DFT results

In experiments on Li2O (Fm-3m) at ambient pressure, the band gap is 8.0 eV (single crystal). When alpha-Li<sub>2</sub>O (under 3 GPa) is calculated with GGA-PBEsol, the calculated band gap is 4.9 eV. When InAuPd<sub>2</sub> (space group I4/mmm, No. 139) is calculated with r²SCAN, the volume is 17 Å³/atom. Experimentally, Ni0.75Pd0.25 (alloy, Fm-3m) has a saturation moment per atom of 0.59 μB. When PdNi<sub>3</sub> (space group R-3m, No. 166) is calculated with r²SCAN, the largest atomic moment is 0.95 μB, the magnetisation is 0.67 T, the size of the spin polarisation at Fermi level is 74 % and the lead of parallel spins over the best other order is 31.6 meV per magnetic atom. We ran r²SCAN on Pa<sub>2</sub>CaN<sub>4</sub> (space group Cmcm, No. 63) and found that its electronic permittivity is 7.82, its lowest optical vibration at Γ is 10 cm⁻¹ and its highest vibration at Γ, with the longitudinal shift is 704 cm⁻¹. We ran GGA-PBE on TaNb3 (space group Fm-3m) and found that its bulk modulus is 177 GPa. When Sn<sub>4</sub>BaTe<sub>3</sub>S<sub>2</sub> (space group R-3m, No. 166) is calculated with r²SCAN, the energy of formation is -0.7 eV/atom. We ran PBE+D3(BJ) on a two-dimensional crystal of In<sub>6</sub>Se<sub>5</sub>S (space group Cm, No. 8) (1L nanosheet) and found that its cleavage energy is 0.3 J/m2. When Hg2WO4 (space group P2/c) is calculated with r²SCAN+rVV10, the volume is 16 Å³/atom. We ran r²SCAN+rVV10, for the best-conducting or the mean polarisation on IrMg<sub>2</sub>BaH<sub>8</sub> (space group P-3m1, No. 164) and found that its energy of the lowest plasmon for the best-conducting or the mean polarisation is 1.83 eV. We ran r²SCAN on Ti<sub>2</sub>NdNaO<sub>6</sub> (space group P-1, No. 2) (remark: 4f moments left out) and found that its net moment is 0.0 μB/atom. When a two-dimensional crystal of Zn<sub>2</sub>PBr (space group P3m1, No. 156) (2 ML) is calculated with PET-MAD-S 1.6+D3(BJ) (machine-learned potential), the cleavage energy is 0.3 J/m2. When WTa<sub>2</sub>CN<sub>2</sub> (space group P3m1, No. 156) is calculated with SevenNet-0 (machine-learned potential), the lowest optical phonon at the zone centre (negative if imaginary) is 65.00 cm⁻¹.